First-principles data

Task: estimate the DFT-r2SCAN result for Sc3RhGa3Si2 (space group #189).
Answer: second-order elastic constant C11 202 GPa, second-order elastic constant C12 63.6 GPa, second-order elastic constant C13 78.6 GPa, second-order elastic constant C33 212 GPa and second-order elastic constant C44 97.8 GPa

Q: What does PET-MAD-S 1.6 (machine-learned potential) give for MgZnAg2 (space group Fm-3m)?
A: The volume per atom is 16.5 A^3/atom.
As measured, MgZnAg2 (Fm-3m) has a volume of 16.78 Å³/atom (diffraction).

Q: What does DFT-r2SCAN give for Y3Pd3Ga8 (space group #71)?
A: The real part of the relative permittivity at 633 nm is 0.85 and the imaginary part of the dielectric function at 633 nm is 29.

Q: What does DFT (LDA) give for Cs2WCl4I2 (space group #139)?
A: The ΔHf is -1.42 eV atom⁻¹.